TiNb2Mo5 in I4/mmm; BEEF-vdW; density of states within about 0.2 eV of the Fermi level 0.791 states/eV per atom
Ca2Cu3Ga2 in C2/m; r²SCAN; permittivity at 633 nm (ε1) -7.4; permittivity at 633 nm (ε2) 12
Cu3MnSe4 in P-43m; r²SCAN; interband ε2 (3 eV) 3.5; interband ε2 (5 eV) 3.6
RaCd2P2 in P-3m1; r2SCAN+rVV10 shifted to the HSE06 gap; refractive index at 589 nm (across c) 3.84; refractive index at 589 nm (along c) 3.74
CsNaHgSe in P4/nmm; r2SCAN+rVV10 shifted to the HSE06 gap; calculated onset above band gap 0.59 eV; onset of direct absorption at 10 per μm 1.84 eV; direct absorption at 589 nm 11 per μm; efficiency of an ideal solar cell 0.5 μm thick by direct absorption 7.0 %
Sr2BiV3O11 in P-1, conduction-band electrons; r2SCAN+SOC (remark: The electrons are so heavy that they may hop rather than move in bands, which the calculation assumes); highest power factor over relaxation time (300 K) 9.2 ×10¹⁰ W/(m K² s); highest power factor over relaxation time (600 K) 11 ×10¹⁰ W/(m K² s); highest power factor over relaxation time (900 K) 10 ×10¹⁰ W/(m K² s)
Hf3Ru2Ni in P4/mmm; HSE06 (remark: doubtful: it includes the strain energy of another functional's geometry); energy of formation -0.7 eV/atom
CaLaAgAu in F-43m, 197Au Mössbauer resonance; r²SCAN; quadrupole splitting (Au) 0.00 mm/s
Sr2CuO2Cl2 in I4/mmm; HSE06+D3; electronic permittivity 3.82; vs measured: electronic permittivity 3.8 (quoted experimental value)
BiUTiO6 in P-31c; r2SCAN+U; energy above hull 49 meV/atom; density 7.77 g/cm³
Tl3Al13S21 in Cm; r2SCAN shifted to the HSE06 gap; onset of direct absorption at 1 per μm 4.27 eV; calculated onset above band gap 0.19 eV; onset of direct absorption at 10 per μm 4.65 eV; direct absorption at 589 nm 0.00 per μm; efficiency of an ideal solar cell 0.5 μm thick by direct absorption 0.0 %
HfPdAs in I4/mmm; r²SCAN; electrons per atom (filled shells, As 4p) 3.7; band centre from the Fermi level (filled shells, As 4p) -4.77 eV